Calculated properties

Crystal & Space group & Functional & Result & experiment \\
\hline
O4 V2 Zn1 & I4$_{1}$/a & r2SCAN+U & theoretical E$_{g}$ (direct) 1.51 eV & - \\
Co1 Ir1 Li2 Si2 Ti2 & P-4m2 & HSE06 hybrid DFT & theoretical E$_{g}$ (direct) 2.00 eV; theoretical E$_{g}$ (with SOC) 1.72 eV; theoretical minimum vertical band gap in the presence of SOC 1.96 eV & - \\
Ge1 P2 Sr5 & Pna2$_{1}$ & r2SCAN meta-GGA & theoretical E$_{g}$ (direct) 0.09 eV & - \\
Mn$_{3}$TeO$_{6}$ (manganese orthotellurate) & R-3 & HSE06 hybrid DFT & theoretical E$_{g}$ (direct) 2.51 eV; theoretical E$_{g}$ (with SOC) 2.51 eV & band gap 2.6 eV (powder, UV-vis diffuse reflectance) \\
Ba2CaGa2P4 & C2/m & HSE06 hybrid DFT & theoretical E$_{g}$ (direct) 0.90 eV; theoretical E$_{g}$ (with SOC) 0.85 eV & - \\
Ba9 Cd4 Sb8 Te1 & Pmc2$_{1}$ & HSE06 hybrid DFT & theoretical E$_{g}$ (direct) 0.54 eV & - \\
rock salt sodium bromide & Fm-3m & rev-vdW-DF2 & theoretical E$_{g}$ (direct) 4.07 eV & band gap 7.5 eV (rock-salt, approximate) \\
C$_{11}$H$_{15}$ClN$_{2}$O$_{2}$ & P2$_{1}$/m & HSE06 hybrid DFT & theoretical E$_{g}$ (direct) 2.56 eV; theoretical E$_{g}$ (with SOC) 2.54 eV & - \\